Ca1 Cs6 Ge8 (space group Pa-3, cubic); DFT (r2SCAN); volume per atom 45 Å^3/atom
Ni1 Si1 Y1 (space group P63/mmc, hexagonal); DFT (r2SCAN); volume per atom 18 Å^3/atom
K2 Nb1 O6 Ta1 (space group R3m, rhombohedral), m/n superlattice, m = 2, n = 2; hybrid DFT (HSE06); volume per atom 13 Å^3/atom
Bi3 P1 Pd8 (space group Cm, monoclinic); DFT (r2SCAN); volume per atom 18 Å^3/atom
Ge1 O4 Si1 (space group P2221, orthorhombic); hybrid DFT (HSE06); volume per atom 16 Å^3/atom
S2 Se1 Y2 (space group Immm, orthorhombic); DFT (r2SCAN); volume per atom 28 Å^3/atom
monoclinic yttrium borate; DFT (r2SCAN); volume per atom 11 Å^3/atom; vs lab value: YBO3 (Cmcm): volume 10.89 Å³/atom (diffraction)
Al1 Pt2 V1 (space group Fm-3m, cubic); AM05; volume per atom 14 Å^3/atom
Cd5 S2 Se3 (space group R3m, rhombohedral); hybrid DFT (HSE06); volume per atom 28 Å^3/atom
CdZn3Se3Te (space group Imm2); DFT-PBEsol; volume per atom 25 Å^3/atom
Al1 In1 O3 (space group R3c, rhombohedral); DFT (r2SCAN); volume per atom 10 Å^3/atom
Fe1 In1 Mn2 (space group F-43m, cubic); AM05 (remark: not the ground state); volume per atom 14 Å^3/atom
NaSr3LaTi5O15 (space group I-42m); DFT (r2SCAN); volume per atom 12 Å^3/atom
C8H6Br4 (space group P21/c, monoclinic); r²SCAN+rVV10; volume per atom 14 Å^3/atom; vs lab value: volume 14.36 Å³/atom (100 K, diffraction)
CuAlTeSe (space group Cc); DFT (r2SCAN); volume per atom 24 Å^3/atom
Bi1 Pt1 Sr1 (space group P-6m2, hexagonal); r²SCAN+rVV10; volume per atom 28 Å^3/atom
C6H6AlIO2 (space group P-1, triclinic); r²SCAN+D3(BJ) (remark: doubtful: the cell isn't fully relaxed); volume per atom 12 Å^3/atom
Ac1 H1 Li1 P1 (space group P4/nmm, tetragonal); mBEEF; volume per atom 18 Å^3/atom
Co1 Hf1 La1 (space group P4/nmm, tetragonal); DFT (r2SCAN); volume per atom 22 Å^3/atom
Cr3 Nb1 (space group Immm, orthorhombic); DFT-PBEsol; volume per atom 13 Å^3/atom
La6P5 (space group C2/m); DFT (r2SCAN); volume per atom 30 Å^3/atom
lithium metaarsenate (space group R3c, rhombohedral); DFT (r2SCAN); volume per atom 9 Å^3/atom; vs lab value: LiAsO3 (R-3): volume 9.48 Å³/atom (diffraction)
B18 Ba2 La1 (space group P4/mmm, tetragonal); DFT (r2SCAN); volume per atom 11 Å^3/atom
Al1 Ga2 In2 N5 (space group R3m, rhombohedral); DFT-PBEsol; volume per atom 13 Å^3/atom